Computed values

tetragonal cesium thallium iodide (Cs5Tl4I9) [I4/mmm, no. 139]; PBE; theoretical minimum direct band gap: 2.99 eV
WS2 doped to 10^20.5 cm⁻³ with niobium, grown at 1100 °C in 10^0 bar of hydrogen with the anion chemical potential a fraction 0.5 of the way from the anion-poor to the anion-rich limit, and subsequently annealed at 800 °C; VASP (PBEsol with hybrid band edges) (remark: hydrogen from H2 or its compound with the anion, whichever gives it the lower chemical potential); log10 of the p-type carrier density in 1/cm³: 20.50; acceptor ionization energy: 0.186 eV; log10 of the solubility limit in cm⁻³: 20.40; chemical-potential supersaturation: 0.131 eV
orthorhombic yttrium scandium sulfide (YScS3) [Pnma, no. 62]; r2SCAN+rVV10; formation energy per atom: -2.33 eV atom⁻¹
wurtzite ZnO [P63mc]; PBE; cell volume per atom: 12.5 Å³ per atom; vs observed: volume = 11.90 Å³/atom (293 K, diffraction)
tetragonal rubidium sodium copper sulfide (RbNa2CuS2) [I4/mmm, no. 139]; r2SCAN; net magnetization: 0.00 Bohr magnetons per atom
trigonal tantalum vanadium chromium carbide (TaVCrC) [P-3m1, no. 164], external pressure of 3 GPa; LAK; density of states within about 0.2 eV of the Fermi energy: 0.535 states/eV per atom
hexagonal hafnium zirconium carbide (Hf5Zr4C) [P63/mmc, no. 194]; r2SCAN; crystal density: 10.00 g/cm^3; E_coh: 6.38 eV atom⁻¹; total density of states (TDOS) at EF: 1.11 per eV per atom
Ni4MnCl10 [C2/m]; r2SCAN+U; theoretical minimum direct band gap: 2.87 eV
RbH2AsO4 [Fdd2]; r2SCAN; crystal density: 3.28 g/cm^3; E_hull (compound itself excluded from the hull): -35 meV atom⁻¹; E_coh: 3.92 eV atom⁻¹; vs observed: RbH2AsO4 (I-42d): density = 3.28 g/cm³ (single crystal)
rhombohedral nickel iron titanium oxide (NiFe2TiO6) [R3, no. 146]; r2SCAN+U; largest atomic magnetic moment: 3.92 Bohr magnetons; energy of the lowest non-ferromagnetic order relative to the ferromagnetic state: -118 meV per magnetic atom
hexagonal plutonium scandium boride (PuSc2B2) [P-6m2, no. 187]; PBE; formation energy per atom: -0.46 eV atom⁻¹
hexagonal SScSeY [P63mc, no. 186]; PBE; bulk modulus: 88 GPa
hexagonal thulium copper germanide (TmCuGe) [P63mc, no. 186]; r2SCAN; crystal density: 9.43 g/cm^3; E_hull (compound itself excluded from the hull): -62 meV atom⁻¹; total density of states (TDOS) at EF: 0.11 per eV per atom
tetragonal potassium lithium telluride (KLiTe) [P4/nmm, no. 129], external pressure of 2 GPa; PBEsol (remark: without LO-TO splitting); highest phonon wavenumber at q = 0 (without LO–TO splitting): 357 1/cm
DyI3 [R-3]; HSE06 (remark: 4f levels left out); theoretical band gap: 3.65 eV
Cs2LiYCl6 [P-3m1]; r2SCAN+rVV10; frequency of the lowest Γ-point optical mode: 39 1/cm; frequency of the highest optical mode at the Γ point (LO–TO splitting included): 393 1/cm; average polar-mode frequency ⟨ω⟩: 67 1/cm
h-BN [P63/mmc], -1.6% uniaxial strain along [11-20]; GFN1-xTB (tight binding); cell volume per atom: 9.1 Å³ per atom; vs observed: unstrained BN (P63/mmc): volume = 9.04 Å³/atom (diffraction)
LuHf2TaO8 [P1], no spin; r2SCANh; theoretical band gap: 4.98 eV
monoclinic manganese gallium iodide (MnGa2I8) [C2/m, no. 12]; r2SCAN+U+rVV10; cell volume per atom: 39.0 Å³ per atom
monoclinic lead bismuth oxide (PbBi3O8) [C2, no. 5]; r2SCAN; crystal density: 9.42 g/cm^3; E_hull (compound itself excluded from the hull): 97 meV atom⁻¹; E_coh: 3.67 eV atom⁻¹
rhombohedral sodium mercury antimonide (Na4HgSb2) [R-3m, no. 166]; r2SCAN+rVV10 (remark: without LO-TO splitting); highest phonon wavenumber at q = 0 (without LO–TO splitting): 192 1/cm
cubic ordered BeSe0.75S0.25 [P-43m, no. 215]; PBEsol; cell volume per atom: 16.2 Å³ per atom
NbTaW2 [P4/mmm]; PBE; wavenumber of the lowest-lying optical phonon at the Brillouin zone centre (negative if imaginary): 137.1 1/cm
orthorhombic calcium fluoride (CaF2) [Pnnm, no. 58]; PBEsol; theoretical minimum vertical band gap: 6.796 eV; vs observed: CaF2 (fluorite, Fm-3m): smallest direct gap = 11.7 eV (single crystal, Γ15-Γ1 interband transition, above exciton peak, reflection spectra)
SrP2N4 [Ima2]; r2SCAN; formation energy per atom: -1.04 eV atom⁻¹
periclase (MgO); LAK; theoretical band gap: 5.95 eV; vs observed: band gap = 7.7 eV (rock salt)
6H-CSi [P63mc, no. 186], initially P63mc, polymorph 1; PET-OMAD-S (machine-learned potential); cell volume per atom: 10.3 Å³ per atom; vs observed: volume = 10.36 Å³/atom (6-layer polytype, diffraction)
monoclinic CuH2N [P21/m, no. 11]; r2SCAN+rVV10; crystal density: 3.42 g/cm^3; E_hull (compound itself excluded from the hull): 138 meV atom⁻¹; E_coh: 3.51 eV atom⁻¹
trigonal CuFeISe [P3m1, no. 156]; r2SCAN+rVV10; net magnetization: 0.00 Bohr magnetons per atom
orthorhombic intermetallic PdTlPb [Cmce, no. 64]; r2SCAN; cell volume per atom: 24.0 Å³ per atom
tetragonal intermetallic PdAuSn [I4/mmm, no. 139]; PBEsol; density of states within about 0.2 eV of the Fermi energy: 0.452 states/eV per atom; Hill-averaged shear modulus GH: 28.65 GPa; Young's modulus (Voigt–Reuss–Hill average): 80.04 GPa; single-crystal elastic constant C11: 155.0 GPa; single-crystal elastic constant C12: 106.8 GPa; single-crystal elastic constant C13: 107.4 GPa
monoclinic mercury tungsten oxide (HgWO4) [C2/c, no. 15]; r2SCAN+D4; net magnetization: 0.00 Bohr magnetons per atom